Simulation summary

At the r2SCAN+rVV10 shifted to the HSE06 gap level, Tb(OH)2Br (space group P2_1/m) shows a refractive index n at 589 nm for polarisation normal to (100) of 1.89, an index of refraction along b at a wavelength of 589 nm of 1.94 and a RI at 589 nm (along c) of 1.96.
According to r²SCAN, Y2MgRu (space group Pnma) has a ρ × λ (worst axis) of 38.7 ×10⁻¹⁶ Ω m².
At the r²SCAN level, Sc3PtIn3Ge2 (space group P-62m) shows a n(Sc 3d) per atom summed over filled states of 1.9, a centre of gravity of the occupied Sc 3d states with respect to the Fermi energy of -2.22 eV, a n(Pt 5d) per atom summed over filled states of 9.0, a centre of gravity of the occupied Pt 5d states with respect to the Fermi energy of -4.33 eV, a n(In 5s) per atom summed over filled states of 1.0 and a centre of gravity of the occupied In 5s states with respect to the Fermi energy of -7.07 eV.
According to r2SCAN+U, FeAsO4 (iron(III) arsenate) (space group P-1) (at a temperature of 600 K) has a phonon frequency below which 50% of the heat is carried for a grain size of 100 nm of 69 cm⁻¹ and a phonon frequency below which 90% of the heat is carried for a grain size of 100 nm of 214 cm⁻¹.
At the r²SCAN level, W6PtRh (space group P4/mmm) (under uniaxial strain of +1% in the [001] direction) shows an electronic density of states near the Fermi level (within about 0.2 eV) of 0.842 states/eV per atom, a strain energy of 0.688 meV atom⁻¹ and a uniaxial tensile stress (negative in compression) of 1.663 GPa.
According to SCAN+rVV10, CuFeSb (space group P4/nmm) has a magnetization M of 0.84 μB per atom. Measurements on it find a saturation moment per atom of 0.5667 μB (polycrystal, 2 K, SQUID magnetometry).
According to r²SCAN, In2Al6As6BiSb (space group Cm) has a theoretical bandgap of 0.47 eV.
At the HSE12s level, TiTe3 (space group P-1) shows a theoretical bandgap of 0.00 eV.
According to r2SCAN+rVV10 and r2SCAN, LaMg3Sb3 (space group R-3) has an electron Fröhlich parameter αe of 0.812, a polaron binding energy for electrons of 19 meV, a dimensionless Fröhlich hole–phonon coupling constant of 0.581, a hole polaron stabilization energy of 14 meV, a polaron-renormalised hole mass of 0.35 m0 and an average ħω_LO of 23 meV.
At the r²SCAN level, the (001) face of Ti2Fe2RhIrAl2 (space group P-4m2) (top layer FeRh, then TiAl and, on the other side, top layer TiAl, then FeIr) shows an average surface energy of 3.20 J/m^2 and a tensile surface stress averaged over both faces and all in-plane directions of 3.2 N/m.
At the rVV10 level, As4Se3 (tetraarsenic triselenide) (space group Pnma) shows a ΔEf of -0.03 eV atom⁻¹.
At the r2SCAN+rVV10 with HSE06 band edges level, hydrogen at an interstitial site in Sn(IO3)4 (stannic iodate) (space group P-1) (remark: further charges may be stable) shows a zero-phonon line energy E_ZPL for capture of a hole by the defect with charge -1 of 2.74 eV, a Franck–Condon relaxation energy on hole trapping by the -1 charge state of 1.25 eV, a mean energy of the phonons coupled to hole capture by a centre of charge -1 of 49 meV, a classical barrier for nonradiative hole capture in charge state -1 of 0.44 eV, a luminescence peak if a centre of charge -1 captures a hole radiatively of 1.49 eV and a spectral width of the emission at T = 300 K (h⁺ capture, initial q = -1) of 0.68 eV.
According to r²SCAN, PdSO4 (space group C2/c) has a mean force-constant self-term for Pd of 325 N/m, a mean force-constant self-term for S of 1115 N/m and a mean force-constant self-term for O of 364 N/m.
According to HSE, CrSnSe3 (space group P21/m) has a theoretical bandgap of 0.00 eV.
At the r2SCAN+rVV10 level, rock-salt manganese(II) telluride shows a density of 6.21 g cm⁻³, an E_compound − E_competing phases of 57 meV atom⁻¹ and an E_coh per atom of 3.48 eV atom⁻¹. Experiment gives MnTe (P63/mmc) a cohesive energy of 585 kJ/mol (heats of formation). Experiment gives MnTe (hexagonal, P63/mmc) a density of 6 g/cm³ (298 K).
At the r2SCAN+rVV10 level, K2HgCdBr6 (space group R3) shows a V/N of 31.6 A^3/atom.